formula; symmetry; case; theory; remark; result; expt.
Tl5Pu3O12; P-62m, hexagonal; -; r2SCAN meta-GGA; -; DOS at EF with SOC 0.25 per eV per atom; -
BaMgInGe2; I-4m2, tetragonal; -; r2SCAN meta-GGA; -; "optical reflectivity R at 450 nm 57 %; optical reflectivity R at 550 nm 53 %; optical reflectivity R at 633 nm 48 %; optical reflectivity R at 650 nm 47 %"; -
ZnAl2Te3Se; P1, triclinic; -; r2SCAN+SOC; -; S_undoped(900 K) with DOS scattering -974 μV K⁻¹; -
ZrTiIn2; P4/mmm, tetragonal; -; r2SCAN meta-GGA; -; "PDOS(EF) of zirconium 4d orbitals per eV per atom of Zr 1.01; PDOS(EF) of titanium 3d orbitals per eV per atom of Ti 0.99; PDOS(EF) of indium 5s orbitals per eV per atom of In 0.016; PDOS(EF) of indium 5p orbitals per eV per atom of In 0.15"; -
inverse spinel MgGa2O4; Imma, orthorhombic; holes; r2SCAN+SOC; -; "S at carrier concentration 1e+18 cm⁻³ and T = 900 K 869 μV K⁻¹; S at carrier concentration 1e+19 cm⁻³ and T = 900 K 671 μV K⁻¹; S at carrier concentration 1e+20 cm⁻³ and T = 900 K 474 μV K⁻¹; S at carrier concentration 1e+21 cm⁻³ and T = 900 K 282 μV K⁻¹"; -
YRu2IrB; P4/mmm; -; r2SCAN meta-GGA; -; "interband contribution to ε2 at 3 eV 27; interband contribution to ε2 at 5 eV 14"; -
HoBi2O4Cl; P4/mmm, tetragonal; at a temperature of 600 K; r2SCAN meta-GGA; -; "median speed of the phonons responsible for heat conduction along the easiest heat-flow direction 2.1 km/s; τ_median of heat carriers along the axis of largest κ 5.3 ps"; -
Ca4MgIn; C2/m, monoclinic; -; r2SCAN meta-GGA; -; "number of 5s electrons per indium atom in filled states 1.7; occupied In 5s band center relative to the Fermi level -5.21 eV; number of 5p electrons per indium atom in filled states 3.5; occupied In 5p band center relative to the Fermi level -1.36 eV"; -
Zn4TeSe3 (100); P-43m, cubic; top layer half a plane of Zn, then 2 Se, from the bulk band edges; r2SCAN+rVV10; -; surface ionisation energy 5.52 eV; -
SrCaGa4; Imm2, orthorhombic; -; r2SCAN meta-GGA; -; bulk modulus K 51 GPa; -
TiIrCo4; F-43m, cubic; -; DFT (PBEsol); -; cell volume per atom 11.7 Å³/atom; -
Mo3Se2S2Te2; Cm, monoclinic; external pressure of 4.5 GPa; r2SCAN+rVV10; -; hole conductivity effective mass (directional harmonic mean) 0.809 m_e; -
Sr3Cu8Zn3; Immm; -; r2SCAN meta-GGA; -; "nearest-neighbour Cu–Cu distance 2.47 Å; shortest Cu–Zn distance 2.47 Å; shortest Sr–Cu distance 2.93 Å"; -
PdPt7Bi2As2; I4/mmm, tetragonal; -; r2SCAN meta-GGA; -; "elastic shear modulus 43.4 GPa; Young's modulus 118 GPa; Poisson's coefficient ν 0.36; density ρ 14.4 g/cm³; bulk modulus 142 GPa; A^U 0.84"; -
K4EuGe2Se6; C2, monoclinic; -; HSE06 hybrid DFT; -; calculated E_gap 2.09 eV; -
InN(11-20) (P6_3mc) with a WS2(0001) (P6_3/mmc) overlayer; -; -; r2SCAN+rVV10 with HSE06 band edges; -; "ΔEv (WS2 relative to InN) 0.08 eV; ΔEc (WS2 relative to InN) 0.89 eV"; -
LaBiO4; P2_1/c, monoclinic; -; r2SCAN meta-GGA; -; "La root mean square displacement (1D RMSD) at 298 K 0.073 Å; Bi root mean square displacement (1D RMSD) at 298 K 0.061 Å; O root mean square displacement (1D RMSD) at 298 K 0.094 Å"; -
BaSrO2; R-3m, rhombohedral; H_i, at the chemical potential limit most favorable to the defect; r2SCAN with HSE06 band edges; -; "formation energy in the +1 charge state with the Fermi level at the valence band maximum -1.52 eV; formation energy in the -1 charge state with the Fermi level at the valence band maximum 4.75 eV"; -
L10 FePt; P4/mmm; -; DFT-LDA; -; E_form -0.09 eV atom⁻¹; formation enthalpy -45.9 kJ/mol
Sc3MgB4H; P3m1, trigonal; -; r2SCAN meta-GGA; -; bulk modulus K 115 GPa; -
Cu2HgSiSe4(110) (Pmn2_1) with a BaAu2O4(100) (I4_1/a) overlayer; -; -; r2SCAN+rVV10 with HSE06 band edges; -; "ΔEv (BaAu2O4 relative to Cu2HgSiSe4) -1.47 eV; ΔEc (BaAu2O4 relative to Cu2HgSiSe4) 0.49 eV"; -
RbRaAsS4; P2_1/m, monoclinic; -; r2SCAN+rVV10; -; "shortest As–S distance 2.15 Å; shortest Ra–S distance 3.22 Å; shortest Rb–S distance 3.40 Å"; -
BaTeF6; C2/m; -; HSE06 hybrid DFT; -; calculated E_gap 5.65 eV; -
Mg2GaPN4; Pmn2_1, orthorhombic; V_N, Wyckoff site 4b, x = 0.22, y = 0.81, z = 0.09; DD-RSH-CAM; further charges may be stable; "ε(+3/+2) − Ev 1.17 eV; Ec − ε(+3/+2) 3.74 eV; ε(+2/+1) − Ev 1.26 eV; Ec − ε(+2/+1) 3.65 eV; ε(+1/0) − Ev 3.00 eV; Ec − ε(+1/0) 1.91 eV"; -